First-principles data

We ran first-order quasi-harmonic phonons in HSE06 (with r2SCAN's k-mesh correction) on Ga2O4Pb [Ama2] and found that its B_Reuss at 300 K from HSE06 is 58.8 GPa, its HSE06 average coefficient of linear thermal expansion between 300 and 1000 K is 7.4 ppm/°C, its orientationally averaged CLTE at T = 300 K calculated with HSE06 is 6.3 ppm/°C, its average Grüneisen parameter at 300 K (HSE06) is 0.54, its Cp(300 K) from HSE06 is 136.5 J/(mol K) and its thermal pressure coefficient γV at 300 K calculated with HSE06 is 1.12 MPa/K.
We ran first-order quasi-harmonic phonons in HSE06 (with r2SCAN's k-mesh correction) on AlGaO4Zn [Imma] and found that its B_Reuss at 300 K from HSE06 is 195.4 GPa, its orientationally averaged CLTE at T = 300 K calculated with HSE06 is 6.3 ppm/°C, its average Grüneisen parameter at 300 K (HSE06) is 1.24, its Cp(300 K) from HSE06 is 126.7 J/(mol K), its thermal pressure coefficient γV at 300 K calculated with HSE06 is 3.70 MPa/K and its HSE06 volume at 300 K including vibrational effects is 9.99 Å3/atom.
We ran first-order quasi-harmonic phonons in HSE06 (with r2SCAN's k-mesh correction) on calcium-ferrite-type CaCo2O4 and found that its B_Reuss at 300 K from HSE06 is 207.3 GPa, its HSE06 average coefficient of linear thermal expansion between 300 and 1000 K is 8.81 ppm/°C, its orientationally averaged CLTE at T = 300 K calculated with HSE06 is 7.0 ppm/°C, its average Grüneisen parameter at 300 K (HSE06) is 1.41, its Cp(300 K) from HSE06 is 123.2 J/(mol K) and its thermal pressure coefficient γV at 300 K calculated with HSE06 is 4.38 MPa/K.
When AlInO4Zn [Cmcm] is calculated with first-order quasi-harmonic phonons in HSE06 (with r2SCAN's k-mesh correction), the B_Reuss at 300 K from HSE06 is 165.2 GPa, the orientationally averaged CLTE at T = 300 K calculated with HSE06 is 4.9 ppm/°C, the average Grüneisen parameter at 300 K (HSE06) is 0.92, the Cp(300 K) from HSE06 is 130.2 J/(mol K), the thermal pressure coefficient γV at 300 K calculated with HSE06 is 2.45 MPa/K and the HSE06 volume at 300 K including vibrational effects is 11.62 Å3/atom.
When La2ZnTiO6 [P21/c] is calculated with first-order quasi-harmonic phonons in HSE06 (with r2SCAN's k-mesh correction), the B_Reuss at 300 K from HSE06 is 155.9 GPa, the HSE06 average coefficient of linear thermal expansion between 300 and 1000 K is 10.8 ppm/°C, the orientationally averaged CLTE at T = 300 K calculated with HSE06 is 9.6 ppm/°C, the average Grüneisen parameter at 300 K (HSE06) is 1.67, the Cp(300 K) from HSE06 is 207 J/(mol K) and the thermal pressure coefficient γV at 300 K calculated with HSE06 is 4.56 MPa/K.
We ran first-order quasi-harmonic phonons in HSE06 (with r2SCAN's k-mesh correction) on AlGaTe3 [Cc] and found that its B_Reuss at 300 K from HSE06 is 23.4 GPa, its orientationally averaged CLTE at T = 300 K calculated with HSE06 is 10.3 ppm/°C, its average Grüneisen parameter at 300 K (HSE06) is 0.62, its Cp(300 K) from HSE06 is 118.5 J/(mol K), its thermal pressure coefficient γV at 300 K calculated with HSE06 is 0.75 MPa/K and its HSE06 volume at 300 K including vibrational effects is 32.59 Å3/atom.
When 3R-silver gallate (AgGaO2) is calculated with first-order quasi-harmonic phonons in HSE06 (with r2SCAN's k-mesh correction), the B_Reuss at 300 K from HSE06 is 145.3 GPa, the HSE06 average coefficient of linear thermal expansion between 300 and 1000 K is 9.7 ppm/°C, the orientationally averaged CLTE at T = 300 K calculated with HSE06 is 8.2 ppm/°C, the average Grüneisen parameter at 300 K (HSE06) is 1.34, the Cp(300 K) from HSE06 is 80.4 J/(mol K) and the thermal pressure coefficient γV at 300 K calculated with HSE06 is 3.65 MPa/K. Experiment gives AgGaO2 (R-3m) a bulk modulus of 169 GPa (3-layer polytype, powder, synchrotron XRD to 9.7 GPa).
We ran first-order quasi-harmonic phonons in HSE06 (with r2SCAN's k-mesh correction) on CN [Pnnm] and found that its B_Reuss at 300 K from HSE06 is 351.2 GPa, its average Grüneisen parameter at 300 K (HSE06) is 0.85, its Cp(300 K) from HSE06 is 15.6 J/(mol K), its thermal pressure coefficient γV at 300 K calculated with HSE06 is 1.78 MPa/K, its HSE06 volume at 300 K including vibrational effects is 6.14 Å3/atom and its HSE06 share of the thermal expansion from γ > 0 modes offset by γ < 0 modes at 300 K is 0.00 %. As measured, it has a bulk modulus of 365 GPa (single crystal, single-crystal XRD on decompression).